First-principles data

Calculations on zinc-blende AlSb(110) deposited on cubic InAs(110) with r²SCAN+rVV10 yield a reversible work per unit area to separate the interface into two free surfaces of 1.52 J m-2, a shortest interatomic distance across the interface of 2.45 Å and an interface dipole of 0.05 eV. With r²SCAN, we obtain for beta-TiCu4 a V/N of 12.3 A^3/atom. Calculations on Ni3RhPt12 (space group P4/mmm) with r²SCAN yield a Ni–Pt nearest-neighbor distance of 2.72 Å, a nearest-neighbour Pt–Pt distance of 2.72 Å and a Rh–Pt nearest-neighbor distance of 2.73 Å. Calculations on rocksalt GaTe (+1.5% (001) biaxial strain) with r²SCAN yield a lowest q = 0 optical phonon frequency ν_opt (minus sign if imaginary) of 43.72 cm^-1. With r²SCAN, we obtain for Rb2Cu3AcF12 (space group R-3m) a V_zz(Cu) of 13.7 ×10²¹ V/m² and an EFG asymmetry parameter η at the Cu site of 0.05. With r²SCAN, we obtain for Mg3IrBi (space group Pmma) an interband part of Im ε(ω) at a photon energy of 0.5 eV of 32, an interband part of Im ε(ω) at a photon energy of 0.75 eV of 18, an interband part of Im ε(ω) at a photon energy of 1 eV of 12, an interband part of Im ε(ω) at a photon energy of 1.25 eV of 13, an interband part of Im ε(ω) at a photon energy of 1.5 eV of 15 and an interband part of Im ε(ω) at a photon energy of 2 eV of 18. With r²SCAN+rVV10 and r²SCAN, we obtain for Ge8 Se1 Te7 (space group R3m) a strongest IR peak position of 95 cm^-1, a maximum IR mode intensity of 5989 km/mol, a sum of IR intensities of 11579 km/mol and a maximum polar LO phonon wavenumber of 191 cm^-1. Calculations on KTbS2 (space group R-3m) (at 600 K) with r²SCAN+rVV10 yield a size of cubic forces relative to harmonic forces in per cent for classical thermal motion of 28, a percentage contribution of four-phonon processes to the scattering of heat-carrying phonons of 13 and a coherences' conductivity κ_C as a percentage of total lattice thermal conductivity of 4. With r²SCAN, we obtain for Au1 Ca4 Pd3 (space group Pmm2) a density of states at the Fermi level of 0.35 per eV per atom. With r²SCAN+rVV10 with HSE06 band edges, we obtain for the orthorhombic InI(010)/hexagonal WSe2(0001) interface a valence band lineup (InI measured from WSe2) of 0.373 eV and a conduction band lineup (InI measured from WSe2) of 0.374 eV. With r²SCAN+U+rVV10, we obtain for Ag1 Cl5 Cu1 Tl2 (space group Cmc2_1) a ρλ along the worst axis of 519 ×10⁻¹⁶ Ω m². Calculations on N2 Nb1 Ti1 (space group P4/mmm) with r²SCAN yield a difference in reflectivity between polarization directions at a wavelength of 555 nm of 0 points. Calculations on Fe3 Ni12 V1 (space group P4/mmm) with r²SCAN (remark: the magnetic order is undecided) yield a magnetic moment of 0.00 Bohr magnetons per atom. In experiments on O4 Pb1 Sr2 (Pbam), the volume is 15.47 Å³/atom (diffraction). With MACE-MPA-0 (machine-learned potential), we obtain for O4 Pb1 Sr2 (space group I4/mmm) a V/N of 16.7 A^3/atom. Calculations on NaScCl4 (space group Pbcn) with r²SCAN+rVV10 yield a linear pressure coefficient of E_g of -22.5 meV/GPa, a calculated band gap volume deformation potential of 0.52 eV, a calculated volume deformation potential of the minimum direct band gap of 0.27 eV and an inverse volume compressibility of 23.0 GPa. With r²SCAN+U, we obtain for Cu3 Hf1 O11 Ta3 (space group R-3c) an E_f of -2.63 eV/atom. With r²SCAN, we obtain for BaMg2PtGe (space group I4mm) a reflectance at a wavelength of 450 nm of 50 %, a reflectance at a wavelength of 550 nm of 55 %, a reflectance at a wavelength of 633 nm of 55 % and a reflectance at a wavelength of 650 nm of 55 %. With r²SCAN, we obtain for Mn2FeB2 (space group Cmmm) a mass per unit volume of 6.86 g/cc, a formation energy with respect to competing phases of 67 meV/atom, a cohesive energy per atom of 5.01 eV/atom and a DOS at E_F of 0.42 per eV per atom. With r²SCAN, we obtain for wurtzstannite Cu2CdGeS4 a B/G of 2.58, a longitudinal elastic wave velocity (v_l) of 5.00 km/s, a transverse sound velocity of 2.53 km/s, an average speed of sound of 2.84 km/s, a T_D of 312 K and a minimum lattice thermal conductivity of 0.77 W/(m K). With r²SCAN, we obtain for Al2 Ho3 Ni6 (space group Im-3m) (remark: 4f moments left out) a magnetic moment of 0.00 Bohr magnetons per atom. Calculations on BaMg(SO4)2 (space group R-3) with r²SCAN yield an rms displacement of Ba along c at 298 K of 0.112 Å, a 298 K rms displacement ⟨u_⊥c²⟩^(1/2) of barium atoms of 0.090 Å, an rms displacement of Mg along c at 298 K of 0.090 Å, a 298 K rms displacement ⟨u_⊥c²⟩^(1/2) of magnesium atoms of 0.083 Å, an rms displacement of S along c at 298 K of 0.084 Å and a 298 K rms displacement ⟨u_⊥c²⟩^(1/2) of sulfur atoms of 0.073 Å. With r²SCAN+rVV10, we obtain for non-crystalline As24Sb24Te29Se23 (at.%) (remark: a learned potential made the glass) a high-frequency dielectric constant ε_∞ of 14.8 and an ε_static of 28.4. With r²SCAN+rVV10, we obtain for R-3c LaAlO3(10-14) on R3c BiFeO3(11-20) a work per unit area to separate the interface into two free surfaces of 3.16 J m-2, a shortest interatomic distance across the interface of 1.88 Å and an interface dipole of -0.768 eV. With r²SCAN+rVV10, we obtain for Cs1 Te3 Tm1 Zn1 (space group Cmcm) an energy separation between the two highest valence bands of 0.10 eV. Calculations on C6H8Tl2O4 (space group P-1) with DD-r²SCANH yield a calculated direct band gap of 5.655 eV. Calculations on Cu1 F6 K1 Sr1 (space group P312) with r²SCAN yield a magnetic moment of 0.00 Bohr magnetons per atom. With HSE, we obtain for the (101) surface of Bi2TiO5 (space group Pnma) (ending in half a plane of O over O, Ti, half a plane of O and Bi, from the bulk band edges) a surface electron affinity χ of 3.33 eV. Calculations on LaYAl2 (space group Amm2) with r²SCAN yield a free-carrier plasma frequency of 2.24 eV, a root-mean-square Fermi velocity of 2.79 ×10⁵ m/s, a bulk resistivity × electron mean free path of 29.0 ×10⁻¹⁶ Ω m², a lowest plasma frequency ω_p of 2.00 eV, an ω_p,max of 2.58 eV and a ρλ product along the best axis of 24.1 ×10⁻¹⁶ Ω m². With r²SCAN+U, we obtain for Cr1 O7 P2 Ra1 (space group P-1) a magnetic moment of 0.00 Bohr magnetons per atom. With r²SCAN+U, we obtain for RbVF4·2H2O (space group C2/c) a B/G of 2.32, a longitudinal elastic wave velocity (v_l) of 3.66 km/s, a transverse sound velocity of 1.91 km/s, an average speed of sound of 2.14 km/s, a T_D of 281 K and a minimum lattice thermal conductivity of 0.81 W/(m K). With HSE06 + SOC, we obtain for holes in Be1 Sb2 Sn1 (space group I-42d) a thermopower S with 1e+18 carriers/cm³ at 600 K of 302 μV/K, a thermopower S with 1e+19 carriers/cm³ at 600 K of 282 μV/K and a thermopower S with 1e+20 carriers/cm³ at 600 K of 125 μV/K. Calculations on TiAgAu3 (space group Cm) (start: r²SCAN) with G₀W₀@r²SCAN yield a G0W0 electron lifetime at 2 eV of 1.7 fs, an electron IMFP at 2 eV (G0W0) of 1.2 nm, a hot-hole lifetime at 2 eV (G0W0) of 9.0 fs, a G0W0 hole inelastic mean free path at 2 eV of 4.8 nm and an electron IMFP at 5 eV (G0W0) of 1.0 nm.